crystal; symmetry; system; functional; remark; result; lab value
neptunium fluoride NpF3; P63/m; -; r2SCAN+SOC; -; "maximum local spin moment 3.848 μ_B; maximum absolute local orbital moment 1.077 μ_B"; -
YTa7O19; P-6c2; -; r2SCAN; -; energy spacing of the two uppermost valence bands 0.00 eV; -
Zr3Ir2CuZnGa2; Amm2; -; r2SCAN; -; "modulus of elasticity in shear 48.3 GPa; Young modulus 131 GPa; Poisson ratio (ν) 0.36; volumetric mass density 10.2 g/cc; bulk modulus B 151 GPa; universal anisotropy 9.4"; -
NiCo2O4; Imma; -; r2SCAN+U shifted to the HSE06 gap; -; "lowest photon energy with direct absorption coefficient α_dir ≥ 1 μm⁻¹ 3.43 eV; theoretical absorption onset energy minus bandgap 0.11 eV; lowest photon energy with direct absorption coefficient α_dir ≥ 10 μm⁻¹ 3.59 eV; α at 589 nm (direct transitions only) 0.00 per μm; ideal solar cell efficiency for a 0.5 μm thick absorber with direct absorption only 1.6 %"; -
C2/c Ta2O5(100) on P63/mmc WS2(0001); -; -; r2SCAN+rVV10; -; "work per unit area to separate the interface into two free surfaces 0.38 J/m2; minimum atom–atom distance between film and substrate 2.96 angstrom; dipole-induced potential shift at the interface 0.13 eV"; -
MgHfCo2 intermetallic; P4/mmm; -; r2SCAN; -; "spectral position of the reflectivity minimum 400 nm; reflectance R(λ_dip) 41 %"; -
NiPt3 intermetallic; R-3m; -; HSE06; doubtful; net magnetization 0.57 Bohr magnetons per atom; -
HfPdZn intermetallic; P4/mmm; -; r2SCAN; -; total DOS at the Fermi energy calculated with SOC 0.29 per eV per atom; -
barium yttrium manganese oxide Ba2YMn3O8; P4/mmm; -; r2SCAN+U; -; "modulus of elasticity in shear 81.9 GPa; Young modulus 206 GPa; Poisson ratio (ν) 0.26; volumetric mass density 6.10 g/cc; bulk modulus B 139 GPa; universal anisotropy 0.46"; -
Ga; Cmcm; -; r2SCAN; -; dNN(Ga–Ga) 2.70 angstrom; -
BaAg2Al2; P4/nmm; -; r2SCAN; -; density of electronic states at εF 0.59 per eV per atom; -
Y7Cu16IrO32; C2; -; r2SCAN+U; -; "maximum atomic magnetic moment μ_max 0.81 μ_B; volume magnetization μ0M 0.12 T"; -
chalcopyrite AgGaS2; I-42d; Si_Ga center, under the most favorable growth conditions for the defect; r2SCAN with HSE06 band edges; -; "defect formation energy at the valence band maximum (q = +1) -0.77 eV; defect formation energy at the valence band maximum (q = 0) 1.45 eV; defect formation energy at the valence band maximum (q = -1) 4.13 eV"; -
strontium palladium indium silicide SrPd2InSi; P4/nmm; (100) surface plane, 6.5 Å thick; r2SCAN+SOC; -; theoretical VBM–CBM gap 0.00 eV; -
copper titanium sulfide Cu4TiS4; I-42m; -; r2SCAN; -; "E_above_hull 0.0 meV atom⁻¹; cohesive energy 4.29 eV per atom; volumetric mass density 4.62 g/cc"; -
barium selenide BaSe2; C2/c; -; r2SCAN+rVV10; -; "root mean square displacement (RMSD) of Ba along the crystallographic a axis at 298 K 0.126 angstrom; root-mean-square displacement of barium atoms along b at 298 K 0.130 angstrom; rms displacement of Ba along c at 298 K 0.124 angstrom; root mean square displacement (RMSD) of Se along the crystallographic a axis at 298 K 0.123 angstrom; root-mean-square displacement of selenium atoms along b at 298 K 0.141 angstrom; rms displacement of Se along c at 298 K 0.139 angstrom"; -
pyrite-type RuS2; -; -; r2SCAN + spin-orbit coupling; The undoped crystal's own electrons and holes change the coefficient by 10 μV/K or more up to 10¹⁸ per cm³ at 600 K and up to 10¹⁹ at 900 K, and the second set's often at heavier doping and lower temperature too. Those values, of which some even have their sign reversed, hang on the gap, and on giving electrons and holes the same relaxation time. r2SCAN usually makes a gap too narrow. HSE06 gives these bands a gap of 1.72 eV; "σ/τ (undoped, 600 K) 0.0035 ×10¹⁸ per Ω m s; σ/τ (undoped, 900 K) 0.10 ×10¹⁸ per Ω m s"; -
LaPtSn intermetallic; P-6m2; (11-20) plane strained biaxially by -3.6%, remaining dimensions unchanged; r2SCAN; -; lowest zone-center optical phonon frequency (negative if imaginary) 83.75 cm-1; -
lithium niobium oxide Li3NbO4; I-43m; Mg_Li center; HSE06; further charges may be stable; "(0/+1) donor level above the valence band 4.64 eV; (0/+1) donor level below the conduction band 1.00 eV; (-1/0) acceptor level above the valence band 4.83 eV; (-1/0) acceptor level below the conduction band 0.81 eV"; -
C7H7NO6Zn; C2/c; -; HSE06; -; "theoretical minimum direct energy gap 4.82 eV; theoretical band gap in the presence of spin-orbit coupling 4.79 eV"; -
NbCrB4; P6/mmm; -; r2SCAN; -; "dNN(B–B) 1.76 angstrom; shortest Cr–B distance 2.33 angstrom; shortest Nb–B distance 2.45 angstrom"; -
Mg2Pt5Ga intermetallic; Pbam; neutral V_Mg center, Mg-rich conditions; r2SCAN; -; "defect formation energy (no ionic relaxation) 3.36 eV; variation of the total magnetic moment 0.0 μ_B"; -
lanthanum zirconium oxide LaZr9O20; P1; -; r2SCAN; -; "principal component of the electric field gradient at the lanthanum site -9.44 ×10²¹ V/m²; η of the EFG at La 0.60; magnitude of CQ(La) 47.0 MHz; highest zero-field quadrupole resonance frequency of the La nuclei 9.69 MHz"; -
MnPt5 intermetallic; Cmmm; -; r2SCAN; -; "average Mn Bader charge 1.13 e; average Pt Bader charge -0.23 e"; -
chondrodite (Mg5Si2O8F2); -; free holes; HSE06 + spin-orbit coupling; -; "300 K Seebeck coefficient when doped to 1e+18 carriers per cubic centimeter 698 μV/K; 300 K Seebeck coefficient when doped to 1e+19 carriers per cubic centimeter 499 μV/K; 300 K Seebeck coefficient when doped to 1e+20 carriers per cubic centimeter 303 μV/K; 300 K Seebeck coefficient when doped to 1e+21 carriers per cubic centimeter 117 μV/K"; -
Ba3Ga4Ge2; C2/m; -; r2SCAN; -; density of electronic states at εF 0.39 per eV per atom; -
CuAu-ordered GaAlN2; P-4m2; -; r2SCAN; -; "powder SHG coefficient 1.85 pm/V; d_max for E(2ω) ∥ E(ω) 2.53 pm/V; Miller's delta 0.034 pm/V"; -
Sn2PbSi; I-42d; +1% uniaxial strain along [110]; r2SCAN+SOC; -; average DOS within approximately ±0.2 eV of the Fermi level 0.058 states/eV per atom; -
silver copper tantalum sulfide AgCu2TaS4; P-42m; (001) surface plane, a half-occupied layer of Ag termination above 2 S; r2SCAN; -; outward shift δz of outer Ag atoms with respect to mid-slab -0.20 angstrom; -
potassium copper gold antimonide K4CuAuSb2; C2/m; -; HSE06; -; theoretical VBM–CBM gap 1.62 eV; -
K2SrTa2O7; I4/mmm; -; HSE06; -; "theoretical minimum direct energy gap 4.10 eV; theoretical band gap in the presence of spin-orbit coupling 3.61 eV; theoretical lowest direct energy gap with spin–orbit effects 4.02 eV"; optical gap 3.8 eV (roughly, at an unstated temperature, by diffuse reflectance, on a powder)
Rb4Y3UTe8; R-3m; -; r2SCAN+rVV10; -; local magnetic moment on U 2.81 μ_B; -